First-principles data

Q: What does PBE+D3(BJ) give for a sheet of Al2SeS (two layers, parallel, Se over S)?
A: The binding energy per unit area between the two layers is 0.189 J/m².

Task: estimate the DD-r²SCANH with spin-orbit coupling result for orthorhombic Tl$_{2}$GeI$_{4}$ (P2$_{1}$2$_{1}$2).
Answer: DD-r2SCANH minimum direct gap minus fundamental gap 0.04 eV

Q: What does rSCAN give for tetragonal Na$_{2}$HCl (P4/mmm)?
A: The reciprocal of the direction-averaged inverse hole effective mass is 1.385 m_0.

Task: estimate the r²SCAN result for CaMgGe2O6 (C2/c).
Answer: electron density-of-states effective mass 0.41 m_0, minimum directional electron effective mass 0.39 m_0, effective electron mass m$_{n}$* in the direction of largest mass 0.44 m_0, CB to CB+1 separation ΔE at the CBM k-point 2.04 eV, m*$_{DOS}$,h 4.16 m_0 and smallest principal effective mass of holes 1.67 m_0

Task: estimate the GGA-PBE result for trigonal Gd$_{6}$O$_{7}$Se$_{2}$ (P$\bar{3}$m1).
Answer: ΔH$_{f}$ -3.17 eV/atom

Task: estimate the r²SCAN+rVV10 result for monoclinic NaSbO$_{2}$(OH)$_{2}$ (P2$_{1}$/c).
Answer: B$_{0}$ 90 GPa

Q: What does LAK give for tetragonal Ag$_{2}$InGaTe$_{4}$ (I$\bar{4}$) (remark: doubtful: it includes the strain energy of another functional's geometry)?
A: The ΔH$_{f}$ is -0.37 eV/atom.

Task: estimate the PBEsol, Reuss's bound at 300 K result for hexagonal LaNiPH$_{2}$ (P6$_{3}$/mmc).
Answer: B$_{R}$ (300 K, PBEsol) 103 GPa

Task: estimate the r²SCAN result for tetragonal Cs$_{2}$CdF$_{4}$ (I4/mmm).
Answer: cell volume per atom 21.1 A^3/atom

Q: What does GGA-PBE give for tetragonal In$_{5}$Ga$_{3}$N$_{8}$ (P$\bar{4}$) (-0.5% (001) biaxial strain) (remark: doubtful: the gap is so narrow that the bands may be crossed or inverted)?
A: The calculated direct band gap is 0.085 eV.

Task: estimate the GGA-PBE result for cubic RbW$_{3}$ (Fm$\bar{3}$m).
Answer: ΔH$_{f}$ 2.07 eV/atom

Q: What does optB86b-vdW give for N substituting for C in AgCd2CCl (P4mm) (1 in 8)?
A: The calculated max. energy gap near E$_{F}$ is 0.540 eV and the calculated gap between the highest occupied and lowest unoccupied levels is 0.000 eV.

Task: estimate the GGA-PBEsol result for antifluorite magnesium stannide (Fm$\bar{3}$m) (remark: doubtful).
Answer: electronic density of states near the Fermi level (within about 0.2 eV) 0.081 states/eV per atom

Q: What does r²SCAN+rVV10 give for monoclinic NaF$_{2}$ (C2/m)?
A: The ΔH$_{f}$ is -2.01 eV/atom.

Q: What does r²SCAN+U give for tetragonal BaHgCrF$_{4}$ (I$\bar{4}$m2)?
A: The crystallographic density D$_{x}$ is 5.86 g/cm³.

Q: What does GGA-PBE give for rock-salt ZrC (Fm-3m) (at 2 GPa)?
A: The cell volume per atom is 13.0 A^3/atom.
In the lab, ZrC (Fm-3m) at ambient pressure shows a volume of 12.98 Å³/atom (298 K, diffraction).

Q: What does r²SCAN+rVV10 give for WSb2O6 (Pc)?
A: The net magnetization is 0.00 Bohr magnetons per atom.

Task: estimate the PBEsol result for Cu: the Cu(100) surface with 1 Cu, 1 O and 1 H added, structure a83d78.
Answer: net change in energy since the start -0.90 eV

Q: What does GGA-PBE give for tetragonal V$_{2}$CN (P4/mmm)?
A: The electronic density of states near the Fermi level (within about 0.4 eV) is 0.688 states/eV per atom.

Task: estimate the PET-OMAD-S (machine-learned potential) result for zinc-blende BeSe (F-43m) (at 4 GPa).
Answer: B$_{0}$ 92 GPa
As measured, BeSe (zincblende, F-43m) at ambient pressure has a bulk modulus of 92 GPa.

Task: estimate the GGA-PBE result for tetragonal Rh$_{3}$Pt$_{2}$In$_{6}$ (P4/mmm).
Answer: cell volume per atom 18.7 A^3/atom

Q: What does DD-RSH-CAM with spin-orbit coupling give for monoclinic silver bismuth tetraiodide (AgBiI$_{4}$) (P2/m)?
A: The calculated bandgap is 1.79 eV.
In experiments on AgBiI4 (rudorffite, hexagonal setting, R-3m), the band gap is 1.72 eV (powder, UV-vis diffuse reflectance).

Q: What does r²SCAN give for rhombohedral Li$_{2}$MgIrGe (R3m)?
A: The net magnetization is 0.00 Bohr magnetons per atom.

Q: What does r²SCAN+rVV10 give for KScSeS (R-3m)?
A: The ΔH$_{f}$ is -1.97 eV/atom.

Task: estimate the GGA-PBEsol result for NaYS2 (R-3m) (at 1 GPa).
Answer: cell volume per atom 21.6 A^3/atom
As measured, NaYS2 (R-3m) at ambient pressure has a volume of 22.49 Å³/atom (302 K, diffraction).

Q: What does GGA-PBEsol give for MgSnO3 (R-3) (on the lattice of MgTiO3) (remark: doubtful)?
A: The reciprocal of the direction-averaged inverse hole effective mass is 1.673 m_0.

Q: What does GGA-PBEsol give for Ag2TaNbO6 (R-3)?
A: The direction-averaged optical dielectric constant is 7.727 and the long-wavelength refractive index n$_{∞}$ averaged over polarisation directions is 2.780.

Q: What does r²SCAN+D3(BJ) give for an isolated sheet of BiSbSeTe$_{2}$ (bilayer, 0° twist, Te atop Se)?
A: The binding energy per unit area between the two layers is 0.313 J/m².

Task: estimate the r²SCAN+rVV10 result for CdP2H6I2 (P21/c).
Answer: cell volume per atom 19.6 A^3/atom

Q: What does HSE give for LiAlO2 (P41212)?
A: The ΔH$_{f}$ is -2.84 eV/atom.
Experiment gives it a formation enthalpy of -1190 kJ/mol (298 K, Kubaschewski's thermochemical tables).

Task: estimate the r²SCAN+rVV10 result for cubic Li$_{2}$HgBi (Fm$\bar{3}$m).
Answer: photon-energy span of the hyperbolic band 0.00 eV, CIE 1976 a,b chroma 1, CIE L* 86, color coordinate a* 0.00, b* (yellowness/blueness) -1 and smallest principal plasma frequency ħω_p 6.60 eV

Q: What does GGA-PBEsol give for niobium tin carbide MAX phase?
A: The electronic density of states near the Fermi level (within about 0.2 eV) is 0.425 states/eV per atom.